At the r2SCAN+D3 level, orthorhombic Ca10Ge16B6O51 [Pba2] shows a lattice constant a of 15.069 angstrom, a lattice parameter b of 26.293 angstrom and a lattice parameter c of 4.707 angstrom.

According to DFT (r2SCAN), orthorhombic In2Al3PSb4 [Imm2] has a lattice constant a of 4.365 angstrom, a lattice parameter b of 4.365 angstrom and a lattice parameter c of 30.99 angstrom.

According to DFT (r2SCAN), trigonal Hg4Zn2S3Te3 [P3m1] has a lattice constant a of 4.315 angstrom, a lattice parameter c of 21.11 angstrom, a D_calc of 6.889 g/cm³, an average nearest-neighbor distance of 2.521 angstrom, a distance from sulfur to the closest atom in its first coordination shell of 2.311 angstrom and a largest S–ligand distance in the first coordination shell of 2.631 angstrom.

At the DFT (r2SCAN) level, a vanadium atom occupying a Nb lattice site in hexagonal Nb3S4 [P6_3/m] (1/12 substitution) shows a lattice constant a of 9.610 angstrom, a lattice parameter c of 3.382 angstrom, a mean distance between the dopant and its 8 nearest neighbours of 2.556 angstrom and a relative variation of the volume per atom of -1.078 %.

At the DFT-PBEsol level, Ca3W2N6 [I4/mmm] shows a lattice constant a of 3.873 angstrom, a lattice parameter c of 19.52 angstrom, a D_calc of 6.488 g/cm³ and an average nearest-neighbor distance of 2.038 angstrom.

At the DFT (r2SCAN) level, NaLuS2 [R-3m] (+3% biaxial strain in the (0001) plane) shows a lattice constant a of 4.002 angstrom, a lattice parameter c of 19.45 angstrom, a D_calc of 4.841 g/cm³, an average nearest-neighbor distance of 2.774 angstrom, a distance from sulfur to the closest atom in its first coordination shell of 2.722 angstrom and a largest S–ligand distance in the first coordination shell of 2.930 angstrom. Experimentally, unstrained NaLuS2 (R-3m) has a = 3.891 Å (X-ray diffraction).

According to hybrid DFT (HSE06), Ga5NPAs3 [Cm] (at 4 GPa) has a lattice constant a of 12.49 angstrom, a lattice parameter b of 3.776 angstrom, a lattice parameter c of 9.228 angstrom, a D_calc of 5.459 g/cm³, an average nearest-neighbor distance of 2.209 angstrom and a distance from nitrogen to the closest atom in its first coordination shell of 1.953 angstrom.

According to hybrid DFT (HSE06), tetragonal KAg2PSe4 [I-42m] has a lattice constant a of 6.957 angstrom, a lattice parameter c of 8.817 angstrom, a D_calc of 4.683 g/cm³, an average nearest-neighbor distance of 2.479 angstrom and a closest atom–atom distance of 2.213 angstrom.

At the r2SCAN+D3(BJ) level, an I atom occupying a Se lattice site (ISe) (6-fold site) in rhombohedral Bi3Se4 [R-3m] (1/16 substitution) shows a lattice constant a of 4.370 angstrom, a lattice parameter c of 37.79 angstrom, a mean distance between the dopant and its 6 nearest neighbours of 3.273 angstrom and a relative variation of the volume per atom of 2.074 %.

At the PBE+D3 level, pyrochlore lanthanum hafnate shows a lattice constant a of 10.773 angstrom. Experimentally, it has a = 10.764 Å (pyrochlore, powder, calcined at 1300 °C, synchrotron XRD).

At the AM05 level, A15 Mo3Si [Pm-3n] shows a lattice constant a of 4.853 angstrom. When Mo3Si (Pm-3n) is measured, a = 4.9 Å (A15).

According to DFT (r2SCAN), a Co atom occupying a Nb lattice site (CoNb) in A15 Nb3Ir (1/24 substitution) has a lattice constant a of 5.125 angstrom, a mean distance between the dopant and its 14 nearest neighbours of 2.945 angstrom and a relative variation of the volume per atom of -1.446 %.

At the rVV10 level, Gd substituting for Hf in 1T-HfS2 [P-3m1] (1 in 9) shows a lattice constant a of 3.717 angstrom, a lattice parameter c of 5.760 angstrom, a mean distance between the dopant and its 6 nearest neighbours of 2.726 angstrom and a relative variation of the volume per atom of 1.085 %.

At the DFT (r2SCAN) level, LaPdGa [P31m] shows a lattice constant a of 7.293 angstrom and a lattice parameter c of 4.235 angstrom.

According to DFT (r2SCAN), Mo2RuIr5Al4 [I4/mmm] has a lattice constant a of 4.085 angstrom, a lattice parameter c of 19.84 angstrom, a D_calc of 13.66 g/cm³, an average nearest-neighbor distance of 2.594 angstrom, a distance from aluminum to the closest atom in its first coordination shell of 2.543 angstrom and a largest Al–ligand distance in the first coordination shell of 3.030 angstrom.

At the DFT-PBEsol level, hexagonal Eu5Bi3 [P6_3/mcm] shows a lattice constant a of 9.418 angstrom and a lattice parameter c of 6.889 angstrom. In experiments on Eu5Bi3 (P63/mcm), a = 9.555, c = 7.326 Å (diffraction).

According to DFT (r2SCAN), MnAu5 [P-62m] has a lattice constant a of 5.000 angstrom, a lattice parameter c of 4.779 angstrom, a D_calc of 16.69 g/cm³, an average nearest-neighbor distance of 2.857 angstrom, a distance from manganese to the closest atom in its first coordination shell of 2.887 angstrom and a largest Mn–ligand distance in the first coordination shell of 2.894 angstrom.

At the DFT (r2SCAN) level, Nb5V2 [R-3m] shows a lattice constant a of 4.568 angstrom, a lattice parameter c of 19.41 angstrom, a D_calc of 8.048 g/cm³ and an average nearest-neighbor distance of 2.700 angstrom.

At the LAK level, Cu2CdSiS4 [Pmn21] shows a lattice constant a of 7.726 angstrom, a lattice parameter b of 6.555 angstrom and a lattice parameter c of 6.333 angstrom. When Cu2CdSiS4 (Pmn21) is measured, a = 7.6, b = 6.48, c = 6.25 Å (diffraction, on the paper's own axes).

At the optB86b-vdW level, chalcopyrite cadmium germanium phosphide [I-42d] shows a lattice constant a of 5.765 angstrom and a lattice parameter c of 10.880 angstrom. Measurements on it find a = 5.741, c = 10.775 Å (chalcopyrite, 298 K).

At the DFT (r2SCAN) level, trigonal ScF3 (scandium fluoride) [P-3m1] shows a lattice constant a of 3.699 angstrom, a lattice parameter c of 4.035 angstrom, a D_calc of 3.540 g/cm³, an average nearest-neighbor distance of 2.101 angstrom and a mean separation ⟨d⟩ between scandium and its 8 closest neighbors of 2.143 angstrom. When ScF3 (Pm-3m) is measured, the density is 2.53 g/cm³ (293 K).

According to revPBE, monoclinic Na2Zn3(SeO3)4 [C2/c] has a lattice constant a of 13.285 angstrom, a lattice parameter b of 6.901 angstrom, a lattice parameter c of 15.125 angstrom and a β of 89.79 degrees.

At the r2SCAN+rVV10 level, trigonal VSnS2Se2 [P-3m1] shows a lattice constant a of 3.556 angstrom, a lattice parameter c of 12.05 angstrom, a D_calc of 4.931 g/cm³ and an average nearest-neighbor distance of 2.536 angstrom.

According to r2SCAN+D3, orthorhombic SrB4O7 (strontium tetraborate) [Pmn2_1] has a lattice constant a of 10.684 angstrom, a lattice parameter b of 4.416 angstrom and a lattice parameter c of 4.226 angstrom. Experimentally, it has a = 10.711, b = 4.427, c = 4.235 Å (diffraction, on the paper's own axes).